Simulation summary

formula	space group	observed	theory	remark	result
Tl3W2Cl9	P63/mmc	-	r²SCAN+U+rVV10	-	band gap pressure coefficient -83.0 meV/GPa; calculated volume deformation potential of the band gap aV 1.85 eV; calculated aV (lowest direct gap) -0.12 eV; logarithmic derivative of the magnetic moment with respect to volume 0.25; bulk modulus under hydrostatic loading 22.3 GPa
LiBi3O4Br2	Amm2	-	r2SCAN	-	band gap pressure coefficient -10.0 meV/GPa; calculated volume deformation potential of the band gap aV 0.41 eV; calculated aV (lowest direct gap) -0.36 eV; bulk modulus under hydrostatic loading 41.4 GPa
tricalcium diborate	P-1	-	r2SCAN	-	band gap pressure coefficient 14.9 meV/GPa; calculated volume deformation potential of the band gap aV -1.31 eV; calculated aV (lowest direct gap) -1.31 eV; bulk modulus under hydrostatic loading 88.0 GPa
Al9Si2O16(BO3)	Cm	-	r2SCAN	-	band gap pressure coefficient 33.5 meV/GPa; calculated volume deformation potential of the band gap aV -5.61 eV; calculated aV (lowest direct gap) -5.64 eV; bulk modulus under hydrostatic loading 168 GPa
Pb2EuAl3O8	Pn-3m	-	r2SCAN	-	band gap pressure coefficient 12.8 meV/GPa; calculated volume deformation potential of the band gap aV -1.32 eV; calculated aV (lowest direct gap) -1.47 eV; logarithmic derivative of the magnetic moment with respect to volume 0.14; bulk modulus under hydrostatic loading 103 GPa
Ba3Ga2N4	C2/c	-	r2SCAN	-	band gap pressure coefficient 10.2 meV/GPa; calculated volume deformation potential of the band gap aV -0.78 eV; calculated aV (lowest direct gap) -1.53 eV; bulk modulus under hydrostatic loading 76.1 GPa
Rb2PtSeS	Imm2	-	r²SCAN+rVV10	-	band gap pressure coefficient 12.8 meV/GPa; calculated volume deformation potential of the band gap aV -0.46 eV; calculated aV (lowest direct gap) -1.15 eV; bulk modulus under hydrostatic loading 35.9 GPa
ZnMnF6	R-3	-	r²SCAN+U	-	band gap pressure coefficient 26.8 meV/GPa; calculated volume deformation potential of the band gap aV -0.87 eV; calculated aV (lowest direct gap) -0.87 eV; logarithmic derivative of the magnetic moment with respect to volume 0.04; bulk modulus under hydrostatic loading 32.3 GPa
In2S3	P21/m	In2S3 (I41/amd): bulk modulus 63 GPa (powder, high-pressure X-ray diffraction); In2S3 (spinel, Fd-3m): pressure slope of the gap 76 meV/GPa (298 K, indirect gap, optical absorption)	r2SCAN	-	band gap pressure coefficient 5.3 meV/GPa; calculated volume deformation potential of the band gap aV -0.13 eV; bulk modulus under hydrostatic loading 24.2 GPa
C8H7CuIN3	P-1	-	r²SCAN+rVV10	-	band gap pressure coefficient -43.7 meV/GPa; calculated volume deformation potential of the band gap aV 0.66 eV; calculated aV (lowest direct gap) 0.31 eV; bulk modulus under hydrostatic loading 15.1 GPa
monoclinic lithium metazirconate	C2/c	-	r2SCAN	-	band gap pressure coefficient -11.8 meV/GPa; calculated volume deformation potential of the band gap aV 1.13 eV; calculated aV (lowest direct gap) 0.25 eV; bulk modulus under hydrostatic loading 95.3 GPa
samarium orthophosphate	P6_422	SmPO4 (P21/c): bulk modulus 127 GPa (polycrystal)	r2SCAN	4f levels left out	band gap pressure coefficient 48.5 meV/GPa; calculated volume deformation potential of the band gap aV -5.34 eV; calculated aV (lowest direct gap) -5.34 eV; bulk modulus under hydrostatic loading 110 GPa
scandium sesquitelluride	Fdd2	-	r²SCAN+rVV10	-	band gap pressure coefficient -79.2 meV/GPa; calculated volume deformation potential of the band gap aV 2.60 eV; bulk modulus under hydrostatic loading 32.9 GPa
ZrSiTe4	Cmc21	-	r²SCAN+rVV10	-	band gap pressure coefficient -79.5 meV/GPa; calculated volume deformation potential of the band gap aV 2.11 eV; calculated aV (lowest direct gap) 2.86 eV; bulk modulus under hydrostatic loading 26.5 GPa
Nd2Fe2O3Se2	I4/mmm	-	r2SCAN	4f levels left out; 4f moments left out	band gap pressure coefficient -3.7 meV/GPa; calculated volume deformation potential of the band gap aV 0.31 eV; calculated aV (lowest direct gap) 0.27 eV; logarithmic derivative of the magnetic moment with respect to volume 0.11; bulk modulus under hydrostatic loading 82.5 GPa
BaAg2Te2	P-1	-	r²SCAN+rVV10	-	band gap pressure coefficient 40.4 meV/GPa; calculated volume deformation potential of the band gap aV -1.48 eV; calculated aV (lowest direct gap) -1.48 eV; bulk modulus under hydrostatic loading 36.6 GPa
ungemachite (K3Na8Fe(NO3)2(SO4)6·6H2O)	-	-	r²SCAN+U+rVV10	-	band gap pressure coefficient 39.9 meV/GPa; calculated volume deformation potential of the band gap aV -1.37 eV; calculated aV (lowest direct gap) -1.37 eV; logarithmic derivative of the magnetic moment with respect to volume 0.00; bulk modulus under hydrostatic loading 34.4 GPa
Ti3V2O9	C2/c	-	r²SCAN+U	-	band gap pressure coefficient -3.9 meV/GPa; calculated volume deformation potential of the band gap aV 0.85 eV; calculated aV (lowest direct gap) 0.85 eV; logarithmic derivative of the magnetic moment with respect to volume 0.29; bulk modulus under hydrostatic loading 219 GPa
LiSrMoF6	P312	-	r²SCAN+U	-	band gap pressure coefficient 37.0 meV/GPa; calculated volume deformation potential of the band gap aV -2.14 eV; calculated aV (lowest direct gap) -2.33 eV; logarithmic derivative of the magnetic moment with respect to volume 0.02; bulk modulus under hydrostatic loading 57.7 GPa
Rb3NaPbO4	P21/c	-	r2SCAN	-	band gap pressure coefficient 50.4 meV/GPa; calculated volume deformation potential of the band gap aV -1.69 eV; calculated aV (lowest direct gap) -1.65 eV; bulk modulus under hydrostatic loading 33.6 GPa
rhombohedral alite (C3S)	-	-	r2SCAN	-	band gap pressure coefficient 20.7 meV/GPa; calculated volume deformation potential of the band gap aV -2.21 eV; calculated aV (lowest direct gap) -2.21 eV; bulk modulus under hydrostatic loading 107 GPa
Ca3Te2Se	P-3m1	-	r²SCAN+rVV10	-	band gap pressure coefficient -63.9 meV/GPa; calculated volume deformation potential of the band gap aV 2.88 eV; calculated aV (lowest direct gap) 1.56 eV; bulk modulus under hydrostatic loading 45.1 GPa
AgW3O9F	Cc	-	r2SCAN	-	band gap pressure coefficient -40.7 meV/GPa; calculated volume deformation potential of the band gap aV 4.68 eV; calculated aV (lowest direct gap) 4.61 eV; bulk modulus under hydrostatic loading 115 GPa
AuScTe2	P2_1/c	-	r²SCAN+rVV10	-	band gap pressure coefficient -117 meV/GPa; calculated volume deformation potential of the band gap aV 2.68 eV; calculated aV (lowest direct gap) 2.68 eV; bulk modulus under hydrostatic loading 22.9 GPa